{"formula": "KAg2F4", "sg": "C2/c, no. 15", "xc": "DFT-r2SCAN", "computed electronic band gap [eV]": 0.5}
{"formula": "LiSrAs", "sg": "P-6m2, no. 187", "xc": "PBEsol+D3", "softest optical mode frequency at q = 0 (negative if unstable) [cm^-1]": 95.21}
{"formula": "Ba3Hf2TiO9", "sg": "P-3m1", "case": "electrons", "xc": "HSE06 + spin-orbit coupling", "thermopower at 900 K for a doping level of 1e+18 cm⁻³ [uV/K]": -751, "thermopower at 900 K for a doping level of 1e+19 cm⁻³ [uV/K]": -553, "thermopower at 900 K for a doping level of 1e+20 cm⁻³ [uV/K]": -356, "thermopower at 900 K for a doping level of 1e+21 cm⁻³ [uV/K]": -170}
{"formula": "RbGe3As3", "sg": "Pnma, no. 62", "case": "silicon on the arsenic site, site 4c at 0.04 0.25 0.87", "xc": "DFT-HSE06", "transition level ε(0/-1) measured from the VBM [eV]": 0.06, "transition level ε(0/-1) measured down from the CBM [eV]": 1.16}
{"formula": "C14H4N4F6", "sg": "P-1, no. 2", "xc": "r²SCAN+rVV10", "mean Bader atomic volume of carbon [Å3]": 8.0, "mean Bader atomic volume of hydrogen [Å3]": 5.8, "mean Bader atomic volume of nitrogen [Å3]": 15.9, "mean Bader atomic volume of fluorine [Å3]": 15.2}
{"formula": "Li2Al2Si3O10·2H2O", "sg": "Fdd2", "xc": "DFT-r2SCAN", "Al 3p orbital occupancy per atom": 0.7, "barycentre of the filled part of the Al 3p band referenced to the valence band edge Ev [eV]": -3.35, "H 1s orbital occupancy per atom": 0.4, "barycentre of the filled part of the H 1s band referenced to the valence band edge Ev [eV]": -6.47, "Si 3p orbital occupancy per atom": 0.9, "barycentre of the filled part of the Si 3p band referenced to the valence band edge Ev [eV]": -4.04}
{"formula": "rhodochrosite (MnCO3)", "sg": "R-3c, no. 167", "xc": "AM05", "rigidity modulus μ of the isotropic aggregate [GPa]": 44.0, "isotropic Young's modulus [GPa]": 115, "Poisson coefficient ν in the isotropic approximation": 0.310, "elastic stiffness c11 [GPa]": 200, "elastic stiffness c12 [GPa]": 85.6, "elastic stiffness c13 [GPa]": 65.3, "measured": "C11 = 224 GPa (Brillouin scattering), C12 = 93 GPa (Brillouin scattering), C13 = 76 GPa (Brillouin scattering)"}
{"formula": "CaBi6V4O20", "sg": "P-1, no. 2", "case": "nitrogen on the oxygen site, site 2i at 0.06 0.81 0.42", "xc": "DD-RSH-CAM", "transition level ε(+3/+2) measured from the VBM [eV]": 1.05, "transition level ε(+3/+2) measured down from the CBM [eV]": 3.91}